{"compound": "a-Hf0.6La0.33Sc0.07O1.8", "method": "r²SCAN with HSE06's shift", "remark": "a learned potential made the glass", "calculated Tauc gap energy E_T [eV]": 5.317, "refractive index n at λ = 633 nm": 2.055}
{"compound": "hexagonal diamond Si", "space_group": "P63/mmc", "method": "SCAN", "V/N [Å³/atom]": 20.1, "measured": "Si (Fd-3m): volume 20.02 Å³/atom (298 K, diffraction)"}
{"compound": "6H-A phase of Ba3NiO9Sb2", "system": "(10-10) facet", "method": "r²SCAN", "remark": "may be polar", "surface energy [J m⁻²]": 1.20}
{"compound": "SrCa4P8", "space_group": "C2/m", "method": "r²SCAN", "Fröhlich coupling constant α for electrons": 0.900, "e⁻ polaron binding energy [meV]": 31, "polaron effective mass m*_p (electron) [m₀]": 0.64, "Fröhlich polaron coupling constant for holes": 0.964, "polaron binding energy E_p (holes) [meV]": 33, "hole-polaron mass m_pol [m₀]": 0.81}
{"compound": "Ti12IrIn3", "space_group": "P4/mmm", "method": "r²SCAN", "volume dependence of the magnetic moment, ∂ln m/∂ln V": 1.01, "bulk modulus of elasticity [GPa]": 111}
{"compound": "ClDyO4W", "space_group": "C2/m", "system": "temperature: 300 K", "method": "r²SCAN", "wavenumber below which modes carry 50% of the heat in a polycrystal with 100 nm grains [1/cm]": 48, "wavenumber below which modes carry 90% of the heat in a polycrystal with 100 nm grains [1/cm]": 240}
{"compound": "Cu4O3", "space_group": "I41/amd", "method": "GGA-PBE", "formation energy per atom [eV atom⁻¹]": -0.49}
{"compound": "NbW", "space_group": "Fd-3m", "method": "r²SCAN", "volume-normalized absorption cross section of a small nanosphere in water (400–700 nm) [μm²/μm³]": 12, "volume-normalized absorption cross section of a small nanosphere in water (700–1350 nm) [μm²/μm³]": 4.5}
{"compound": "LuxGd1−xTaO4 (x = 0.875)", "space_group": "P2/c", "system": "randomly mixed alloy", "method": "r²SCAN", "alloy formation energy relative to the end members [meV atom⁻¹]": 1.3, "mixing enthalpy interaction parameter [eV per shared site]": 0.073, "total spin moment per atom [μB/atom]": 0.00, "mass per unit volume [g/cc]": 9.65, "departure of the cell volume from Vegard's law (positive if larger) [%]": 0.0}
{"compound": "amorphous Si81B19 oxynitride with 6% N", "method": "r²SCAN+rVV10", "remark": "a learned potential made the glass", "harmonic lattice specific heat C_V at 100 K [J g⁻¹ K⁻¹]": 0.262, "harmonic lattice specific heat C_V at 150 K [J g⁻¹ K⁻¹]": 0.413, "harmonic lattice specific heat C_V at 200 K [J g⁻¹ K⁻¹]": 0.543, "harmonic lattice specific heat C_V at 250 K [J g⁻¹ K⁻¹]": 0.654, "harmonic lattice specific heat C_V at 300 K [J g⁻¹ K⁻¹]": 0.750, "harmonic lattice specific heat C_V at 400 K [J g⁻¹ K⁻¹]": 0.899}
{"compound": "As2CdK4", "space_group": "R-3m", "system": "CB electrons", "method": "r²SCAN+SOC", "remark": "The undoped crystal's own electrons and holes change the coefficient by 10 μV/K or more up to 10¹⁸ per cm³ at 900 K, and the second set's often at heavier doping and lower temperature too. Those values hang on the gap, and on giving electrons and holes the same relaxation time. r2SCAN usually makes a gap too narrow. HSE06 gives these bands a gap of 1.28 eV", "highest power factor normalised by the relaxation time at 300 K [×10¹⁰ W/(m K² s)]": 2.1, "highest power factor normalised by the relaxation time at 600 K [×10¹⁰ W/(m K² s)]": 5.9, "highest power factor normalised by the relaxation time at 900 K [×10¹⁰ W/(m K² s)]": 13}
{"compound": "kappa-Al2O3", "method": "HSE", "calculated band gap [eV]": 7.00, "measured": "Al2O3 (phase not stated): band gap 8.8 eV (approximate)"}
{"compound": "Sr2CoO4", "space_group": "P21/c", "method": "r²SCAN+U shifted to the HSE06 gap", "n_∞": 2.02, "high-frequency relative permittivity": 4.07, "n at 589 nm": 2.14, "birefringence in the long-wavelength limit": 0.080, "589 nm birefringence": 0.096, "constringence": 9.5}
{"compound": "Rb2AgRhBr6", "space_group": "P-3m1", "method": "HSE", "calculated smallest valence-to-conduction band separation at the same k-point [eV]": 2.28, "calculated E_g^SOC [eV]": 2.19}
{"compound": "GaMn2W", "space_group": "Fm-3m", "method": "r²SCAN", "calculated E_g^SOC [eV]": 0.00}
{"compound": "Pb2Cu(OH)4Cl2", "space_group": "P4mm", "method": "r²SCAN+rVV10 and HSE06", "remark": "signs depend on the cell's orientation", "d15 coefficient [pC/N]": 1.8, "d31 coefficient [pC/N]": 0.5, "d33 coefficient [pC/N]": 0.6}
{"compound": "O2SeY2", "space_group": "P-3m1", "system": "temperature: 300 K", "method": "r²SCAN", "wavenumber below which modes carry 50% of the heat in a polycrystal with 100 nm grains [1/cm]": 109, "wavenumber below which modes carry 90% of the heat in a polycrystal with 100 nm grains [1/cm]": 171}
{"compound": "Fe2MgNi3Sb3", "space_group": "Imm2", "system": "u: 6.2, double counting: fixed, bands: r2scan, kelvin: 600", "method": "r²SCAN+DMFT at 600 K with U = 6.2 eV and a fixed double counting", "magnetic-ion PDOS normalized to the total DOS at the poorer DMFT gap edge (0 when the gap is absent or determined by a wide band) [%]": 0.00}
{"compound": "CaIr4La5", "space_group": "C2/m", "method": "r²SCAN", "DOS(E_F) (with SOC) [per eV per atom]": 0.46, "cohesive energy E_c including the spin-orbit interaction [eV atom⁻¹]": 5.32}
{"compound": "BF7S", "space_group": "R3", "method": "optB86b-vdW", "B_0 [GPa]": 8}
{"compound": "HN2Sr2", "space_group": "C2/c", "method": "PET-OMat-S (machine-learned potential)", "V/N [Å³/atom]": 18.3}
{"compound": "Ni3S4", "space_group": "Fd-3m", "method": "revPBE+D3", "remark": "D3 may have made this false", "V/N [Å³/atom]": 14.5, "measured": "volume 15.10 Å³/atom (diffraction)"}
{"compound": "AgGe3Sr", "space_group": "I4mm", "method": "r²SCAN", "lowest q = 0 optical phonon frequency ν_opt (minus sign if imaginary) [1/cm]": 71.98}
{"compound": "C2SnZnZr4", "space_group": "P-6m2", "system": "119Sn Mössbauer parameters", "method": "r²SCAN", "Sn Mössbauer shift δ (w.r.t. CaSnO3 or SnO2) [mm/s]": 2.08, "Sn Mössbauer ΔE_Q [mm/s]": 2.68, "V_zz(Sn) [×10²¹ V/m²]": -32.3, "EFG asymmetry parameter η at the Sn site": 0.00}
{"compound": "TaNb2Pd6Al3", "space_group": "Cmmm", "method": "PET-OMAD-S (machine-learned potential)", "formation energy per atom [eV atom⁻¹]": -0.62}
{"compound": "Hg2STe2Zn", "space_group": "Cm", "method": "HISS+SOC", "calculated band gap [eV]": 0.66}
{"compound": "wollastonite (CaO3Si)", "space_group": "P-1", "system": "N_O, site multiplicity 2, Wyckoff letter i, coordinates 0.27, 0.32, 0.28", "method": "r²SCAN with HSE06 band edges", "spectral width of the emission at T = 300 K (e⁻ capture, initial q = 0) [eV]": 0.85}
{"compound": "AuPdSn2", "space_group": "P-3m1", "method": "r²SCAN", "4d orbital population per Pd atom (occupied states)": 9.3, "Pd 4d-band center vs. E_F (occupied states) [eV]": -3.51, "5d orbital population per Au atom (occupied states)": 9.6, "Au 5d-band center vs. E_F (occupied states) [eV]": -5.21, "5s orbital population per Sn atom (occupied states)": 1.6, "Sn 5s-band center vs. E_F (occupied states) [eV]": -7.34}
{"compound": "KLi3O4Th", "space_group": "P2_1/m", "method": "r²SCAN", "magnetic moment per atom [μB/atom]": 0.00}
{"compound": "K2Sn2O3", "space_group": "I213", "method": "r²SCAN+rVV10", "V/N [Å³/atom]": 20.3, "measured": "K2Sn2O3 (R-3m): volume 21.28 Å³/atom (diffraction)"}
{"compound": "CuPtTa", "space_group": "Pnma", "method": "r²SCAN", "formation energy per atom [eV atom⁻¹]": -0.33}
{"compound": "LiAgHgBr4", "space_group": "Imma", "method": "r²SCAN+rVV10", "4d orbital population per Ag atom (occupied states)": 9.9, "VBM-referenced center of mass of the occupied Ag 4d partial DOS [eV]": -2.14, "5d orbital population per Hg atom (occupied states)": 10, "VBM-referenced center of mass of the occupied Hg 5d partial DOS [eV]": -6.38, "4p orbital population per Br atom (occupied states)": 5.6, "VBM-referenced center of mass of the occupied Br 4p partial DOS [eV]": -2.39}